{"compound": "orthorhombic Mg2HgS3", "space_group": "Fdd2", "system": "H in an interstitial position, growth conditions most conducive to defect formation", "method": "r²SCAN with HSE06 band edges", "charge-state +1 formation energy (EF at the VB maximum) [eV]": -0.38, "charge-state -1 formation energy (EF at the VB maximum) [eV]": 4.27}
{"compound": "orthorhombic SnBr2", "space_group": "Pnma", "method": "r²SCAN+rVV10 shifted to the HSE06 gap", "lowest photon energy with direct absorption coefficient α_dir ≥ 1 μm⁻¹ [eV]": 3.18, "calculated onset energy in excess of the band gap Eg [eV]": 0.04, "lowest photon energy with direct absorption coefficient α_dir ≥ 10 μm⁻¹ [eV]": 3.73, "absorption coefficient at 589 nm from direct transitions [per μm]": 0.00, "ideal solar conversion efficiency of a 0.5 micron thick PV cell without phonon-assisted absorption [%]": 2.7}
{"compound": "rhombohedral Cs2PaTe3O12", "space_group": "R-3m", "method": "r²SCAN", "heat of formation [eV/atom]": -1.83}
{"compound": "Mo9Pd2Pt", "space_group": "C2/m", "method": "GGA-PBEsol", "calculated bandgap [eV]": 0.00}
{"compound": "orthorhombic Nb3V3Rh2", "space_group": "Pmm2", "method": "r²SCAN", "ε1 at 633 nm": -9.8, "imaginary relative permittivity (2nk) at 633 nm": 42}
{"compound": "monoclinic VSb2", "space_group": "C2/m", "method": "r²SCAN", "average volume per atom [A^3/atom]": 21.0, "experiment": "VSb2 (I4/mcm): volume 20.18 Å³/atom (293 K, diffraction)"}
{"compound": "rhombohedral CsK2UF6", "space_group": "R3", "method": "r²SCAN+U", "mean Bader effective charge QB of Cs [e]": 0.92, "mean Bader effective charge QB of K [e]": 0.89, "mean Bader effective charge QB of U [e]": 2.33, "mean Bader effective charge QB of F [e]": -0.84}
{"compound": "orthorhombic ZnHgS2", "space_group": "Pmn21", "system": "(001)-plane biaxial strain: +1.5%", "method": "GGA-PBEsol", "average volume per atom [A^3/atom]": 23.2}